Simulation summary

When In3GaP4 [I-42m] is calculated with HSE06, the calculated Eg^dir is 1.67 eV and the bandgap calculated with spin–orbit coupling (SOC) is 1.64 eV. When In0.75Ga0.25P (P63mc) is measured, the band gap is 1.6 eV (nanostructure, 10 K, photoluminescence assigned to band-to-band emission).
When SnHgK2Se4 [No. 121] is calculated with HSE06, the calculated Eg^dir is 2.45 eV, the theoretical density is 5.00 g/cm^3 and the energy relative to the most stable decomposition products is 3 meV per atom. In the lab, SnHgK2Se4 (tetragonal) shows a density of 5.256 g/cm³ (calculated from X-ray cell).
We ran HSE06 on NbCuS2 [No. 186] and found that its calculated Eg^dir is 1.43 eV and its bandgap calculated with spin–orbit coupling (SOC) is 0.27 eV.
We ran HSE06 on Ti3Ba2O8 [No. 12] and found that its calculated Eg^dir is 4.37 eV and its bandgap calculated with spin–orbit coupling (SOC) is 4.32 eV.
When BaSrCu2Se2F2 [P4mm] is calculated with r²SCAN, the calculated Eg^dir is 1.81 eV.
When C9H7BrCl3N3 [No. 4] is calculated with r²SCAN+rVV10, the calculated Eg^dir is 2.34 eV.
We ran HSE06 on InNaSb3As [No. 62] and found that its calculated Eg^dir is 0.93 eV.
We ran HSE06 on HfRb2Se3 [No. 63] and found that its calculated Eg^dir is 2.29 eV, its bandgap calculated with spin–orbit coupling (SOC) is 2.26 eV and its calculated SOC-corrected minimum direct gap is 2.26 eV.
When YHoRb2S4 [No. 10] is calculated with HSE06 (remark: 4f levels left out), the calculated Eg^dir is 3.23 eV.
When omeiite (OsAs2) [No. 58] is calculated with HSE06, the calculated Eg^dir is 1.62 eV.
When Ra2OBrF [P3m1] is calculated with HSE06, the calculated Eg^dir is 3.99 eV, the bandgap calculated with spin–orbit coupling (SOC) is 3.45 eV and the calculated SOC-corrected minimum direct gap is 3.98 eV.
We ran HSE06 on ZrMnTe3 [No. 11] and found that its calculated Eg^dir is 0.52 eV.